Computed values

Formula  Symmetry  System  Method  Remark  Result  lab value
KTlH2Cl4  No. 97  -  DFT-r2SCAN  -  energy above the ground-state hull 1 meV per atom; energy of cohesion 2.77 eV/atom; ρ 3.33 g cm⁻³; DFT+SOC formation energy -1.145 eV/atom  -
Sc2S3  No. 70  Mn_Sc, 16g (0.12, 0.12, 0.04), in the defect's most favourable growth limit  r2SCAN with HSE06 band edges  -  E_form at the VBM (q = -1) 1.53 eV  -
CaGeS2  No. 26  -  DFT-r2SCAN  -  energy above the ground-state hull 87 meV per atom; energy of cohesion 4.29 eV/atom; ρ 3.47 g cm⁻³  -
Rb6HgO2  No. 162  -  r2SCAN+rVV10  -  unscreened free-electron (Drude) plasma energy 0.96 eV; solar absorptance at zero transmittance 72 %; daylight transmission at 10 nm thickness 80 %; width of the hyperbolic region 0.14 eV  -
K2TiRuF6  No. 225  -  DFT-PBEsol  doubtful  frequency of the lowest Γ-point optical mode (negative values denote imaginary frequencies) -75.46 cm^-1  -
Nb2B3(010) [Cmcm] on a NaYS2(0001) [R-3m] substrate  -  -  r2SCAN+rVV10  -  shortest interatomic distance across the interface 2.63 Å; interface dipole potential 3.41 eV  -
Sr2Rh3Sn  No. 166  -  DFT-r2SCAN  -  net spin moment 0.0 μ_B/atom  -
LaCoO3  No. 15  -  DFT-HSE06  -  elastic modulus E at the HSE06 level 171 GPa; elastic shear modulus 64 GPa; bulk modulus 184.5 GPa; lowest shear modulus over all planes and directions 17.1 GPa  LaCoO3 (R-3c): Young's modulus = 83 GPa (ceramic), bulk modulus = 122 GPa (295 K, lattice parameters under high pressure)
LaPd3 on top of SiGe(100)  -  -  DFT-r2SCAN  -  energy per unit interface area -0.19 J/m2  -
Cr2SiOSe4  No. 160  -  r2SCAN+rVV10  -  net spin moment 0.1 μ_B/atom  -
In2AlN3  No. 36  -  the study of doping limits (r2SCAN, against HSE06's band edges)  -  n-type doping limit (E_CBM − EF) -1.79 eV; p-type Fermi level limit above Ev 0.31 eV; lesser of the p-type doping limit above EV and the n-type doping limit below EC -1.79 eV  -
Rb4Fe3GaO8  No. 9  -  r2SCAN+U  -  B0 56 GPa  -